Simulation summary

Compound	Space group	Case	Theory	Remark	Result	lab value
PbICl	Pnma	-	a fit to the RPA's screening (on r2SCAN's bands)	-	inverse range of the screening 1.21 Å⁻¹	-
CaCN2	R-3m	+1.5% biaxial strain in the (0001) plane, other dimensions held	DFT-PBEsol	-	lowest optical phonon at the zone centre (negative if imaginary) 235.7 cm⁻¹	-
tetragonal zirconia	-	-	DFT (r2SCAN)	-	lowest optical phonon at the zone centre (negative if imaginary) 102.9 cm⁻¹; mean electronic relative permittivity 5.075; long-wavelength refractive index (mean over directions) 2.253; birefringence (extraordinary less ordinary index) -0.130	electronic permittivity 4.9 (tetragonal, average over directions); ZrO2 (phase not stated): size of the birefringence 0.07; ZrO2 (tetragonal, P42/nmc): refractive index 2.05 (film, visible region, approximate)
Sc7V	P-6m2	-	PET-OMat-S (machine-learned potential)	-	shear modulus (Hill average) 20.42 GPa; Young's modulus (Hill average) 54.55 GPa; elastic constant C11 78.94 GPa; elastic constant C12 52.79 GPa; elastic constant C13 34.74 GPa; elastic constant C33 95.97 GPa	-
Li2CoOS	Imm2	-	DFT (r2SCAN)	-	density 3.47 g/cm³	-
AgCuO	Cmme	neutral Cu-on-Ag antisite, 24-atom cell, from the pure elements	DFT-PBE	-	formation energy -0.32 eV	-
zinc-blende BeS	F-43m	+3% uniaxial strain along [111]	DFT-PBEsol	-	longitudinal speed of sound in a polycrystal 8.629 km/s; transverse speed of sound in a polycrystal 5.225 km/s; elastic Debye temperature 706.2 K	-
intermetallic Ni2Ga3	P-3m1	-	DFT-PBEsol	-	mean linear thermal expansion at 300 K in the full quasi-harmonic approximation by PBEsol 14.0 10⁻⁶/K; share of the other modes' expansion at 300 K that stiffening modes cancel, by PBEsol 0.0 %; product of the bulk modulus at 0 K and the squared mean linear expansion at 300 K by PBEsol 23.4 J/(m³ K²)	-
PtTeSe	P3m1	-	PBE+D3(BJ)	-	formation energy -0.38 eV per atom	-
thallium yttrium chloride TlYCl4	P2/c	-	r2SCAN+rVV10	-	volume 30.3 Å³ per atom	-
BSb	F-43m	-	DFT-PBEsol	doubtful: the k-points may have missed a band edge, or a crossing of bands	electron effective mass 0.33 electron masses	-
ordered Zr0.5Ti0.5N(110)	P4/mmm	8.8 Å film	DFT-PBEsol	-	work function 2.38 eV	-
4H-SnSe2	P63mc	-	r2SCAN with spin-orbit coupling	-	spin splitting at the valence edge in r2SCAN 3 meV; spin splitting at the conduction edge in r2SCAN 3 meV; Rashba coefficient of the conduction edge in r2SCAN 0.16 eV Å; share of the conduction edge's spins on one axis in r2SCAN 99 %; valley splitting of the valence edge in r2SCAN 3 meV	-
CaAgAs	P4/nmm	-	DFT (r2SCAN)	-	density 5.63 g/cm³; energy above competing phases 51 meV/atom; cohesive energy 3.46 eV/atom	-
intermetallic MgAgBi	F-43m	-	DFT-PBEsol	-	bulk modulus 60 GPa	-
Pb2TeI2	R-3m	carriers: electrons	PBEsol, with the gap widened to HSE06's	-	electronic permittivity with the gap widened to HSE06's 9.0; static permittivity with the gap widened to HSE06's 42.7	-
potassium sulfate	Pnma	-	DFT (r2SCAN)	-	density 2.69 g/cm³; energy above competing phases -201 meV/atom; cohesive energy 4.34 eV/atom	density 2.662 g/cm³ (arcanite, orthorhombic)
hcp cadmium	-	-	DFT-PBEsol	-	volume 20.9 Å³ per atom	volume 21.59 Å³/atom (diffraction)
calcium zinc nitride Ca2ZnN2	I4/mmm	-0.8% biaxial strain in the (001) plane	PET-MAD-S 1.6 (machine-learned potential)	-	volume 15.7 Å³ per atom	unstrained Ca2ZnN2 (I4/mmm): volume 16.26 Å³/atom (diffraction)
Rb2TeO3	P-3	-	DFT (r2SCAN)	-	volume 22.9 Å³ per atom	Rb2TeO3 (C2/m): volume 22.73 Å³/atom (diffraction)
SnP2O4F5	P4/nnc	-	hybrid DFT (HSE06)	-	calculated least direct gap 5.11 eV	-
hcp rhenium	-	-2.4% biaxial strain in the (0001) plane	revPBE	-	density of states within about 0.2 eV of the Fermi level 0.727 states/eV per atom	-
fluorite-type tin dioxide	-	-	WC	doubtful: it includes the strain energy of another functional's geometry	energy relative to the rutile structure 222.0 meV/atom	-
RuRhAgAl	F-43m	-	MACE-MPA-0 (machine-learned potential)	-	formation energy -0.06 eV per atom	-